Crystal; Symmetry; measured; Method; Remark; Result
amorphous Al79Si12B9 oxide; -; -; r2SCAN+rVV10; a learned potential made the glass; "dens. 3.031 g/cm3; elastic modulus (E) 140.253 GPa; average cation coordination number 4.427; average bond length 1.768 Å; formation energy per atom -3.117 eV per atom"
N4 Y1 Zr4; I4/m; -; phonons alone in PBEsol, at 300 K; -; electron mean free path λ (300 K) 6.6 nm
Cu1 Fe2 Ga1; I4/mmm; -; hybrid DFT (HSE06); -; calculated bandgap energy 0.00 eV
Ca2 Ga1 In1 S5; Cmc21; -; DFT (r2SCAN); -; "Pugh's ratio B/G 2.60; P-wave velocity VP 4.63 km/s; shear sound velocity 2.34 km/s; mean sound velocity vm 2.62 km/s; Debye temperature 280 K; lower limit of lattice thermal conductivity 0.67 W m⁻¹ K⁻¹"
Bi1 Cd1 Cl1 O2; P21/m; volume = 18.65 Å³/atom (293 K, diffraction); PBE+D3; -; volume 19.1 Å3/atom
Ge1 Li1 Ni1; P4/nmm; -; DFT (r2SCAN); -; "lowest principal value of ρe-ph at 300 K from the r2SCAN functional 13.59 uOhm cm; resistivity anisotropy ρ_max/ρ_min (r2SCAN) 13.11; ρph(77 K) from Ziman's formula with r2SCAN 3.44 uOhm cm; phonon-limited (1/ρ)(dρ/dT) at T = 300 K from r2SCAN 0.359 % per K; Drude momentum relaxation time at T = 300 K calculated with r²SCAN 9.5 fs; intraband plasma energy at the r2SCAN level 5.13 eV"
RbNdSe2 (10-11)/InGaP2 (100) [zincblende (110)]; -; -; r2SCAN+rVV10 with HSE06 band edges; 4f levels left out; "valence-band edge of the film above that of the substrate -0.72 eV; conduction-band edge of the film above that of the substrate 0.01 eV"
C3 Hf1 Ta2; Immm; -; r2SCAN+rVV10; -; "G 228 GPa; elastic modulus (E) 551 GPa"